Simulation summary

[WC] chalcopyrite CdSnP2 in I-42d: calculated widest band gap in the vicinity of the Fermi level = 0.363 eV, calculated energy separation between the highest filled and lowest empty states = 0.363 eV [lab value: band gap 1.2 eV]
[r2SCAN] Ge4Si3 in Imm2, As_Si center (site 2 of 6), doped with 8.33% arsenic: calculated widest band gap in the vicinity of the Fermi level = 0.408 eV, calculated energy separation between the highest filled and lowest empty states = 0.000 eV
[HSE06] MgPb3S4 in C2/m, neutral Va_Pb center (site 3 of 3), supercell size: 48 atoms: calculated widest band gap in the vicinity of the Fermi level = 0.428 eV, calculated energy separation between the highest filled and lowest empty states = 0.000 eV
[PBEsol] Cs3MnI5 in I4/mcm, Na_Cs center (10-fold site), substituted fraction x = 1/12: calculated widest band gap in the vicinity of the Fermi level = 1.970 eV, calculated energy separation between the highest filled and lowest empty states = 1.970 eV
[HSE06] orthorhombic BaSi2 in Pnma, Ru substituting for Si (site 2 of 3), 1 in 16: calculated widest band gap in the vicinity of the Fermi level = 0.330 eV, calculated energy separation between the highest filled and lowest empty states = 0.330 eV [lab value: undoped BaSi2 (Pnma): band gap 1.24 eV (diffuse reflectance)]
[GAM] Pb4Hf3TiO12 in Pm, Al substituting for Pb (site 2 of 3), 12.5% Al: calculated widest band gap in the vicinity of the Fermi level = 2.617 eV, calculated energy separation between the highest filled and lowest empty states = 0.206 eV
[HSE06] In2Ga2P3As in R3m, neutral Ga-on-In antisite (site 2 of 4), 48-atom cell: calculated widest band gap in the vicinity of the Fermi level = 0.970 eV, calculated energy separation between the highest filled and lowest empty states = 0.970 eV
[r2SCAN] InGa2P2As in Pmm2: calculated widest band gap in the vicinity of the Fermi level = 1.175 eV, calculated energy separation between the highest filled and lowest empty states = 1.175 eV
[mBEEF] CuSiO3 in Pmma (remark: not the ground state): calculated widest band gap in the vicinity of the Fermi level = 1.623 eV, calculated energy separation between the highest filled and lowest empty states = 1.495 eV [lab value: CuSiO3 (dehydrated dioptase, R-3): band gap 3.52 eV (powder, 300 K, UV-VIS reflectance)]
[DSH] monoclinic In2Ge2O7, Si_Ge center, doped with 16.7% silicon: calculated widest band gap in the vicinity of the Fermi level = 5.522 eV, calculated energy separation between the highest filled and lowest empty states = 5.522 eV [lab value: undoped In2Ge2O7 (C2/m): band gap 4.43 eV]
[RS-DDH] CuBC4N4 in P-43m, Zr_Cu center, substituted fraction x = 1/4: calculated widest band gap in the vicinity of the Fermi level = 2.753 eV, net spin magnetisation per cell = 1 Bohr magnetons, maximum site-projected spin moment = 0.385 Bohr magnetons
[HSE06] TlGaO2 in C2/m: calculated widest band gap in the vicinity of the Fermi level = 3.099 eV, calculated energy separation between the highest filled and lowest empty states = 3.099 eV
[DD-r²SCANH] KSb4F13 in I-4, neutral Va_F center (site 3 of 4), supercell size: 36 atoms (remark: doubtful): calculated widest band gap in the vicinity of the Fermi level = 4.513 eV
[HSE06] NaAgC2 in P4/mmm, neutral Ag_Na center, supercell size: 32 atoms: calculated widest band gap in the vicinity of the Fermi level = 1.724 eV, calculated energy separation between the highest filled and lowest empty states = 1.724 eV
[HSE06] ZnMn3O7 in R-3 (remark: not the ground state): calculated widest band gap in the vicinity of the Fermi level = 3.476 eV, calculated energy separation between the highest filled and lowest empty states = 3.476 eV, maximum site-projected spin moment = 2.749 Bohr magnetons
[r²SCAN+D3(BJ)-ATM] SrCaI4 in P2/m, Br_I center (next to 1 Ca and 2 Sr), substituted fraction x = 1/16: calculated widest band gap in the vicinity of the Fermi level = 4.059 eV, calculated energy separation between the highest filled and lowest empty states = 4.059 eV
[r²SCAN0] K3Ir2O6 in R-3, Ba_K center, substituted fraction x = 1/12: calculated widest band gap in the vicinity of the Fermi level = 1.914 eV, calculated energy separation between the highest filled and lowest empty states = 1.914 eV, net spin magnetisation per cell = 1 Bohr magnetons, maximum site-projected spin moment = 0.900 Bohr magnetons
[HSE06] InAl3P3Sb in R3m: calculated widest band gap in the vicinity of the Fermi level = 1.129 eV, calculated energy separation between the highest filled and lowest empty states = 1.129 eV
[HSE06] Al3PSb2 in Pm: calculated widest band gap in the vicinity of the Fermi level = 1.313 eV, calculated energy separation between the highest filled and lowest empty states = 1.313 eV
[PBEsol] chalcopyrite CuBS2, Sb_Cu center, substituted fraction x = 1/8: calculated widest band gap in the vicinity of the Fermi level = 0.362 eV, calculated energy separation between the highest filled and lowest empty states = 0.036 eV [lab value: CuBS2 (I-42d): optical gap 3.61 eV (at an unstated temperature, by diffuse reflectance, on a powder)]
[HSE12] perovskite CuSeO3 in Pnma (remark: doubtful): calculated widest band gap in the vicinity of the Fermi level = 3.999 eV [lab value: CuSeO3 (phase not stated): band gap 3.9 eV]
[r2SCAN] SnSb2Te4 in R-3m, Co substituting for Sn, 1 in 4 (remark: doubtful: the moment doesn't fit the electron count, so bands are partly filled on this k-mesh): calculated widest band gap in the vicinity of the Fermi level = 0.386 eV, calculated energy separation between the highest filled and lowest empty states = 0.000 eV
[HSE06] Cs4RbCuO2Se in P4/mmm, N_O center, substituted fraction x = 1/8 (remark: doubtful): calculated widest band gap in the vicinity of the Fermi level = 1.273 eV, calculated energy separation between the highest filled and lowest empty states = 1.273 eV
[r²SCANh] tetradymite-type Bi2Te2Se in R-3m, As substituting for Bi, 1 in 14: calculated widest band gap in the vicinity of the Fermi level = 0.961 eV, calculated energy separation between the highest filled and lowest empty states = 0.961 eV [lab value: undoped Bi2Te2Se (kawazulite, rhombohedral tetradymite-type, R-3m): band gap 0.3 eV (single crystal, 295 K, infrared reflectance with Kramers-Kronig analysis)]
[WC] SrAg2S2 in P-3m1, Na_Sr center, substituted fraction x = 1/9: calculated widest band gap in the vicinity of the Fermi level = 0.644 eV, calculated energy separation between the highest filled and lowest empty states = 0.000 eV
[r2SCAN] Cu2Al2SSe3 in C2, Sb_Se center (site 2 of 2), substituted fraction x = 1/18: calculated widest band gap in the vicinity of the Fermi level = 1.259 eV, calculated energy separation between the highest filled and lowest empty states = 0.248 eV
[HSE06] chalcopyrite ZnSnP2, Co_Sn center, substituted fraction x = 1/8 (remark: doubtful): calculated widest band gap in the vicinity of the Fermi level = 0.675 eV [lab value: undoped ZnSnP2 (chalcopyrite, I-42d): band gap 1.66 eV (at Γ)]
[DD-r²SCANH] HfTeHI in R3m: calculated widest band gap in the vicinity of the Fermi level = 2.197 eV, calculated energy separation between the highest filled and lowest empty states = 2.197 eV